Computed values

At the PBEsol level, trigonal ReTe₂ [P3̄m1, trigonal] (remark: doubtful: it includes the strain energy of another functional's geometry) shows an E_f of 0.30 eV/atom.
At the r2SCAN level, ScRh4ZnIn2 [P4/mmm] shows an E_f of -0.73 eV/atom.
According to LDA, trigonal Mg₄S₂SeTe [P3m1, trigonal] (remark: doubtful: it includes the strain energy of another functional's geometry) has an E_f of -1.18 eV/atom.
According to r2SCAN, ScIr2 [R32] (no spin) has an E_f of -0.81 eV/atom. When ScIr2 (Fd-3m) is measured, the formation enthalpy is -198.9 kJ/mol (powder, direct synthesis calorimetry).
At the PBEsol level, tetragonal Ti₃Mn₂Pd [P4/mmm, tetragonal] shows an E_f of -0.46 eV/atom.
At the vdW-DF3-opt2 level, hexagonal BaSn₅ [P6/mmm, hexagonal] shows an E_f of -0.35 eV/atom.
According to r2SCAN, cubic Ga₇AlP₈ [F4̄3m, cubic] has an E_f of -0.55 eV/atom.
At the r2SCAN level, La2MgP2 [P4/mbm] shows an E_f of -1.33 eV/atom.